DFT results

monoclinic Pt3Si, -3% biaxial strain in the (100) plane; PBEsol; density of states within about 0.2 eV of the Fermi level 0.300 states/eV per atom; energy relative to the unstrained cell 26.64 meV/atom; mean in-plane stress, positive in tension -8.693 GPa
Cl6PdPt (R-3); rev-vdW-DF2; lowest optical phonon at the zone centre (negative if imaginary) 104.1 cm⁻¹
Er3PaRb3S8 (R-3m); r²SCAN+rVV10; sizes of spin moments without 4f moments (with spin-orbit coupling, Pa) 0.87 μB
I41/amd SrCu2O2(101) on I-42d CuBSe2(101); r²SCAN+rVV10 with HSE06 band edges; valence offset (film less substrate) -0.30 eV; conduction offset (film less substrate) 0.45 eV
Ca4OPSb (I4mm), conduction electrons; r²SCAN + spin-orbit coupling; highest power factor over relaxation time (with a coefficient of at least 100 microvolt per K, 600 K) 7.8 ×10¹⁰ W/(m K² s)
Mn3CoNi2 (P-3m1); G₀W₀@PBEsol; lifetime of electrons at 2 eV by G0W0 from PBEsol 4.2 fs; inelastic mean free path of electrons at 2 eV by G0W0 from PBEsol 1.4 nm; inelastic mean free path of electrons at 5 eV by G0W0 from PBEsol 0.9 nm; lifetime of holes at 2 eV by G0W0 from PBEsol 4.6 fs; inelastic mean free path of holes at 2 eV by G0W0 from PBEsol 0.7 nm; ratio of majority to minority electrons' paths at 2 eV by G0W0 from PBEsol 15.9
CaRh2 (Fd-3m); HSEsol; calculated band gap 0.00 eV [measured: band gap 0 eV (a metal, no gap)]
boron carbide (Cm); r²SCAN+D3; volume 7.2 Å³ per atom